Calculated properties

With r²SCAN, we obtain for TbGa2 in No. 191 an energy above hull of 0.0 meV/atom, a states at Fermi level of 0.36 per eV per atom, an unenhanced Sommerfeld coefficient of 2.55 mJ/(mol K²) and a density of 7.93 g/cm³.

Calculations on a-(TiO2)0.54(Ta2O5)0.241(Nb2O5)0.219 with r2SCAN+rVV10 (remark: a learned potential made the glass) yield a vibrational entropy at 300 K of 2.30 k_B per atom and a zero-point energy of 72.8 meV/atom.

Calculations on B20 NiSi in P213 with r2SCAN with the coupling to phonons yield a Sommerfeld coefficient γ in r2SCAN, with any correction for spin-orbit coupling of 1.61 mJ/(mol K²). As measured, NiSi (Pnma) has a Sommerfeld coefficient of 1.73 mJ/(mol K²).

Calculations on NiCuTe in No. 216 (at 5 GPa) with PBEsol+DMFT yield an electronic heat capacity coefficient γ of 3.990 mJ/(mol K²).

With PET-MAD, harmonic, on a structure that the potential relaxed and DFT didn't, we obtain for InW2N5 in No. 55 a ratio of the lowest phonon gap's upper edge to its lower (1 if there is no gap) by a learned potential of 1.11, a zero-point energy by a learned potential of 71.5 meV per atom and a vibrational entropy at 298 K by a learned potential of 170.4 J/(mol K).

Calculations on Nb2ZnC in No. 194 (-1% (10-10) biaxial strain) with PBEsol+DMFT yield an electronic heat capacity coefficient γ of 2.700 mJ/(mol K²).

Calculations on BaPr3Cu4 in No. 166 (element: Ba) with a learned potential, harmonic, at constant volume, without any electrons' part, on a structure that the potential relaxed and DFT didn't yield a harmonic heat capacity at 298 K by a learned potential of 194.4 J/(mol K).

Calculations on Sn2TiTe6 in No. 148 with PBEsol+DMFT yield an electronic heat capacity coefficient γ of 16.866 mJ/(mol K²).

Calculations on V6Mo5Rh in No. 71 with r²SCAN yield an energy above hull of 0.0 meV/atom, a cohesive energy of 5.35 eV/atom, a states at Fermi level of 0.54 per eV per atom, an unenhanced Sommerfeld coefficient of 15.4 mJ/(mol K²) and a density of 8.70 g/cm³.

With r²SCAN, we obtain for La2Pd3Si in No. 25 an energy above hull of 41 meV/atom, a cohesive energy of 5.03 eV/atom, a states at Fermi level of 0.53 per eV per atom, an unenhanced Sommerfeld coefficient of 7.50 mJ/(mol K²) and a density of 7.76 g/cm³.

With r²SCAN, we obtain for Y2PdPt3Ga4 in No. 115 an energy above hull of 12 meV/atom, a cohesive energy of 5.09 eV/atom, a states at Fermi level of 0.51 per eV per atom, an unenhanced Sommerfeld coefficient of 12.0 mJ/(mol K²), a density of 10.42 g/cm³ and a formation energy with spin-orbit coupling of -1.004 eV/atom.

With r2SCAN+rVV10, we obtain for an amorphous solid of 50.0% SiO2, 50.0% Na2O by moles (remark: a learned potential made the glass; the cells have voids) a vibrational entropy at 300 K of 2.48 k_B per atom and a zero-point energy of 74.5 meV/atom.

Calculations on galena (PbS) in Fm-3m with PET-OMAD-S (machine-learned potential) yield a mean linear thermal expansion coefficient at 300 K of 22.42 10⁻⁶/K, a mean Grüneisen parameter at 300 K of 2.290, a heat capacity at constant pressure at 300 K of 50.68 J/(mol K) and an entropy at 298.15 K of 92.40 J/(mol K). Experiment gives PbS (Fm-3m) a linear thermal expansion coefficient of 20.3 10⁻⁶/K (cubic), a Grüneisen parameter of 2 (NaCl type), a heat capacity of 49 J/(mol K) (galena, 289 to 324 K) and a standard entropy of 91.2 J/(mol K) (298.15 K, evaluated compilation).

Calculations on HfTiFeIr in No. 216 with r²SCAN yield an energy above hull of 47 meV/atom, a cohesive energy of 6.34 eV/atom, a states at Fermi level of 0.40 per eV per atom, an unenhanced Sommerfeld coefficient of 3.80 mJ/(mol K²), a density of 12.67 g/cm³ and a formation energy with spin-orbit coupling of -0.637 eV/atom.

With r²SCAN, we obtain for KLi6BiO6 in No. 166 a vibrational entropy (50 K) of 14 J/(mol K), a vibrational entropy (100 K) of 49 J/(mol K), a vibrational entropy (200 K) of 141 J/(mol K), a vibrational entropy (298 K) of 232 J/(mol K), a vibrational entropy (600 K) of 440 J/(mol K) and a vibrational entropy (1000 K) of 609 J/(mol K).

With PBEsol+DMFT, we obtain for RuCo6 in No. 12 (+1% (100) biaxial strain) an electronic heat capacity coefficient γ of 64.743 mJ/(mol K²).

Calculations on Mg3CdTe4 in No. 115 with r2SCAN+rVV10 yield a vibrational entropy (50 K) of 61.6 J/(mol K), a vibrational entropy (100 K) of 137.6 J/(mol K), a vibrational entropy (200 K) of 248.0 J/(mol K), a vibrational entropy (298 K) of 321.6 J/(mol K), a vibrational entropy (600 K) of 457.6 J/(mol K) and a vibrational entropy (1000 K) of 558.4 J/(mol K).

With GGA-PBEsol, we obtain for HgSbP in No. 156 a lowest optical phonon at the zone centre (negative if imaginary) of 72.27 cm⁻¹, a mean linear thermal expansion coefficient at 300 K of 21.39 10⁻⁶/K, a mean Grüneisen parameter at 300 K of 1.704, a heat capacity at constant pressure at 300 K of 75.12 J/(mol K) and an entropy at 298.15 K of 133.98 J/(mol K).

Calculations on Ni2Al3 with r²SCAN yield a volume change on forming from the elements of -1.73 %, a heat of formation of -309.30 kJ/mol, an energy above competing phases of -12.45 kJ/mol, a Young's modulus of 244.400 GPa, a bulk modulus of 145.4 GPa and a shear modulus of 100.200 GPa.

With r2SCAN+rVV10, we obtain for rubidium calcium bromide (RbCaBr3) in No. 62 a vibrational entropy (50 K) of 54.0 J/(mol K), a vibrational entropy (100 K) of 115.0 J/(mol K), a vibrational entropy (200 K) of 192.5 J/(mol K), a vibrational entropy (298 K) of 240.0 J/(mol K), a vibrational entropy (600 K) of 326.0 J/(mol K) and a vibrational entropy (1000 K) of 389.5 J/(mol K).

With GGA-PBEsol, we obtain for YCuOTe in No. 129 a lowest optical phonon at the zone centre (negative if imaginary) of 60.13 cm⁻¹, a mean linear thermal expansion coefficient at 300 K of 14.37 10⁻⁶/K, a mean Grüneisen parameter at 300 K of 1.695, a heat capacity at constant pressure at 300 K of 92.24 J/(mol K) and an entropy at 298.15 K of 134.60 J/(mol K).

With PET-MAD, harmonic, at constant volume, on a structure that the potential relaxed and DFT didn't, we obtain for InWN3 in No. 12 a harmonic heat capacity at 298 K by a learned potential of 93.0 J/(mol K).

With r²SCAN, we obtain for TlAg2RuF8 in No. 10 an energy above hull of 77 meV/atom, a cohesive energy of 3.46 eV/atom, a states at Fermi level of 0.21 per eV per atom, an unenhanced Sommerfeld coefficient of 6.0 mJ/(mol K²), a density of 6.04 g/cm³ and a formation energy with spin-orbit coupling of -1.684 eV/atom.

Calculations on Sr2Au6InGa in No. 12 with r²SCAN yield an energy above hull of 90 meV/atom, a cohesive energy of 3.46 eV/atom, a states at Fermi level of 0.39 per eV per atom, an unenhanced Sommerfeld coefficient of 9.1 mJ/(mol K²), a density of 10.61 g/cm³ and a formation energy with spin-orbit coupling of -0.523 eV/atom.